{"compound": "FeIr3", "space_group": "Imm2, no. 44", "method": "r²SCAN", "EFG Vzz (Fe) [×10²¹ V/m²]": -1.32}
{"compound": "rhombohedral YOF", "system": "interstitial C (C_i) diffusion, 2- charge state", "method": "r²SCAN", "remark": "At the highest saddle the closed shell isn't the lowest electronic state; this method missed its lab check", "ΔEm for migration in the (0 0 1) plane [eV]": 2.53}
{"compound": "Hf2ON2", "space_group": "C2, no. 5", "method": "r²SCAN", "electron m* at 8° relative to the a axis [m_0]": 0.99, "electron effective mass along [010] [m_0]": 2.1, "electron effective mass me* at 8° from the (001) normal [m_0]": 2.8}
{"compound": "rhombohedral AgTaO3", "space_group": "R3c, no. 161", "method": "HSE06", "calculated direct band gap [eV]": 3.55, "calculated band gap including spin-orbit coupling [eV]": 3.40, "calculated SOC-corrected minimum direct gap [eV]": 3.42}
{"compound": "Li2PbMoCl8", "space_group": "P-1, no. 2", "method": "r2SCAN+U+rVV10", "me* at 5° from the (100) plane normal [m_0]": 2.4, "electron effective mass me* (3° off the b-axis) [m_0]": 8.3}
{"compound": "Ca2Mo3O8", "space_group": "P-1, no. 2", "system": "at a temperature of 600 K", "method": "r2SCAN+U", "median heat-carrier MFP [nm]": 14, "median group velocity of heat-carrying phonons [km s⁻¹]": 3.0, "median lifetime of the phonons responsible for heat conduction [ps]": 4.2}
{"compound": "Tm6PuO12", "space_group": "R-3", "method": "HSE06", "remark": "4f levels left out", "calculated direct band gap [eV]": 2.73}
{"compound": "Sb2TeSe2", "space_group": "Pnma, no. 62", "observed": "Sb2TeSe2 (R3m): volume = 28.79 Å³/atom (diffraction)", "method": "r2SCAN+rVV10", "mean atomic volume [Å³ per atom]": 29.3}
{"compound": "Ta5Ni4P4", "space_group": "I4/m", "method": "r²SCAN", "root-mean-square displacement of Ta along one axis at 0 K [Å]": 0.027, "root-mean-square displacement of Ni along one axis at 0 K [Å]": 0.040, "root-mean-square displacement of P along one axis at 0 K [Å]": 0.041}
{"compound": "Cs2TlVF6", "space_group": "R-3m, no. 166", "method": "r2SCAN+U", "per-atom electron population of the occupied Cs(5p) states": 5.9, "DOS-weighted average of E − E_VBM over occupied Cs 5p states [eV]": -8.06, "per-atom electron population of the occupied Tl(6s) states": 1.9, "DOS-weighted average of E − E_VBM over occupied Tl 6s states [eV]": -3.73, "per-atom electron population of the occupied Tl(6p) states": 0.4, "DOS-weighted average of E − E_VBM over occupied Tl 6p states [eV]": -5.86}
{"compound": "Y2Ti4O11", "space_group": "C2/c, no. 15", "method": "HSE06", "calculated VBM–CBM gap [eV]": 4.88}
{"compound": "ZrPtAl2", "space_group": "Cmcm, no. 63", "method": "r²SCAN", "shortest Pt–Al bond length [Å]": 2.51, "shortest Zr–Pt bond length [Å]": 2.77}
{"compound": "ScMn3B2", "space_group": "P6/mmm", "method": "r²SCAN", "mean net atomic charge of Sc from Bader analysis [e]": 1.55, "mean net atomic charge of Mn from Bader analysis [e]": 0.18, "mean net atomic charge of B from Bader analysis [e]": -1.04}
{"compound": "Be2Zn2Te3Se", "space_group": "Pm, no. 6", "method": "PBEsol", "compression modulus [GPa]": 58}
{"compound": "Co(VO)2(PO4)2", "space_group": "P2_1/c, no. 14", "method": "r2SCAN+U shifted to the HSE06 gap", "long-wavelength index of refraction": 1.91, "ε∞": 3.64, "refractive index at 589 nm": 1.96, "zero-frequency electronic birefringence Δn(0)": 0.231, "birefringence (λ = 589 nm)": 0.263, "Abbe number Vd": 26}
{"compound": "CaNi2Cu3", "space_group": "P6/mmm, no. 191", "method": "r²SCAN", "imaginary part of the interband dielectric function at 3 eV": 12, "imaginary part of the interband dielectric function at 5 eV": 4.4}
{"compound": "CaCeN2", "space_group": "I4_1/amd, no. 141", "method": "r²SCAN", "hole effective mass in the ab plane [m_0]": 4.5, "c-axis hole effective mass [m_0]": 0.89}
{"compound": "zinc blende CdS", "space_group": "F-43m, no. 216", "system": "hole carriers", "method": "HSE06+SOC", "S at carrier concentration 1e+18 cm⁻³ and T = 600 K [μV K⁻¹]": 684, "S at carrier concentration 1e+19 cm⁻³ and T = 600 K [μV K⁻¹]": 486, "S at carrier concentration 1e+20 cm⁻³ and T = 600 K [μV K⁻¹]": 292, "S at carrier concentration 1e+21 cm⁻³ and T = 600 K [μV K⁻¹]": 122}
{"compound": "CaMn2Bi2", "space_group": "P2_1/m, no. 11", "method": "r²SCAN", "electron effective mass me* at 16° from the (001) normal [m_0]": 0.46, "electron effective mass along [010] [m_0]": 1.4, "electron m* at 16° relative to the a axis [m_0]": 3.3}
{"compound": "Y4AlAt5", "space_group": "C2/m, no. 12", "method": "r2SCAN+rVV10", "calculated VBM–CBM gap [eV]": 0.00}
{"compound": "SrCr2(P2O7)2", "space_group": "P-1, no. 2", "method": "r2SCAN+U", "Bader volume averaged over Sr sites [Å³]": 18.1, "Bader volume averaged over Cr sites [Å³]": 7.6, "Bader volume averaged over P sites [Å³]": 2.8, "Bader volume averaged over O sites [Å³]": 14.7}
{"compound": "RaPb2P2", "space_group": "R-3m, no. 166", "method": "r2SCAN+rVV10", "calculated direct band gap [eV]": 0.24, "calculated band gap including spin-orbit coupling [eV]": 0.06}
{"compound": "CaFePdAs2", "space_group": "I-4m2, no. 119", "method": "r2SCAN+SOC", "MAE/V [MJ/m³]": -0.62, "anisotropy energy E_ani [meV per magnetic atom]": -0.36}
{"compound": "BaPdNpTe3", "space_group": "P21/m", "method": "HSE06", "calculated VBM–CBM gap [eV]": 0.00}